BaVNiP₂ (space group I4̄m2, no. 119), -1% biaxial strain in the (001) plane | PBEsol+DMFT | Sommerfeld parameter γ: 28.240 mJ/(mol K²)
WNb₂O₆ (space group C222, no. 21) | PBEsol+DMFT | Sommerfeld parameter γ: 21.042 mJ/(mol K²)
FeRh₂Al₃ (space group P4/mmm, no. 123), (101) facet, 8.3 Å film | PBEsol+DMFT | Sommerfeld parameter γ: 26.520 mJ/(mol K²)
Ti₆ZnAl (space group Pm3̄, no. 200) | PBEsol+DMFT | Sommerfeld parameter γ: 14.792 mJ/(mol K²)
Co₄Al₃Ge (space group P4/mmm, no. 123), at 10 GPa | PBEsol+DMFT | Sommerfeld parameter γ: 19.760 mJ/(mol K²)
TaNbW₂ (space group Fm3̄m, no. 225) | PBEsol+DMFT | Sommerfeld parameter γ: 6.564 mJ/(mol K²)
Ru₃Si (space group Fm3̄m, no. 225), on the lattice of Fe3Si | PBEsol+DMFT | Sommerfeld parameter γ: 18.104 mJ/(mol K²)
L12 Pd₃Sn | PBEsol+DMFT | Sommerfeld parameter γ: 1.564 mJ/(mol K²)
Hf₂Zr₂FeNiAs₂ (space group Pm, no. 6) | PBEsol+DMFT | Sommerfeld parameter γ: 15.416 mJ/(mol K²)
MnP-type NiSi (space group Pnma), +4.5% biaxial strain in the (001) plane | PBEsol+DMFT | Sommerfeld parameter γ: 1.280 mJ/(mol K²); vs measured: unstrained NiSi (Pnma): Sommerfeld coefficient 1.73 mJ/(mol K²)
Ba₂RhPdGa (space group P4/nmm, no. 129), (100) facet, 8.9 Å film | PBEsol+DMFT | Sommerfeld parameter γ: 5.955 mJ/(mol K²)
Ti₂HfNbC₄ (space group P4mm, no. 99) | PBEsol+DMFT | Sommerfeld parameter γ: 4.504 mJ/(mol K²)
Ta3WRu2 (space group P4/mmm), (101) surface, 6.0 Å film | PBEsol+DMFT | Sommerfeld parameter γ: 19.644 mJ/(mol K²)
Ti₂Rh (space group I4/mmm, no. 139) | PBEsol+DMFT | Sommerfeld parameter γ: 3.681 mJ/(mol K²); vs measured: Ti2Rh (phase not stated): Sommerfeld coefficient 4.74 mJ/(mol K²) (low-temperature specific heat)
Ti₃MoB₄ (space group R3̄m, no. 166) | PBEsol+DMFT | Sommerfeld parameter γ: 7.056 mJ/(mol K²)
Zr₂PdSi₂ (space group Immm, no. 71), at 6 GPa | PBEsol+DMFT | Sommerfeld parameter γ: 6.865 mJ/(mol K²)
Mn₃Ge (space group P6₃/mmc, no. 194) | PBEsol+DMFT | Sommerfeld parameter γ: 77.92 mJ/(mol K²); vs measured: Mn3Ge (phase not stated): Sommerfeld coefficient 22.48 mJ/(mol K²) (single crystal, fit over 2-15 K, low-temperature specific heat)
W₂Ru (space group I4/mmm, no. 139) | PBEsol+DMFT | Sommerfeld parameter γ: 9.387 mJ/(mol K²)
LaCoSi (space group P4/nmm, no. 129) | PBEsol+DMFT | Sommerfeld parameter γ: 10.251 mJ/(mol K²)
PtNiGe₂ (space group P2₁/m, no. 11) | PBEsol+DMFT | Sommerfeld parameter γ: 3.924 mJ/(mol K²)
La₃Ru₂Sn₃ (space group C2/m, no. 12) | PBEsol+DMFT | Sommerfeld parameter γ: 12.776 mJ/(mol K²)
Sc₂CoIn₈ (space group P4/mmm, no. 123) | PBEsol+DMFT | Sommerfeld parameter γ: 14.06 mJ/(mol K²)
GeRuSi (space group Pnma, no. 62) | PBEsol+DMFT | Sommerfeld parameter γ: 1.011 mJ/(mol K²)
CoPd₂Al₃ (space group P4/mmm, no. 123), (110) facet, 8.2 Å film | PBEsol+DMFT | Sommerfeld parameter γ: 12.912 mJ/(mol K²)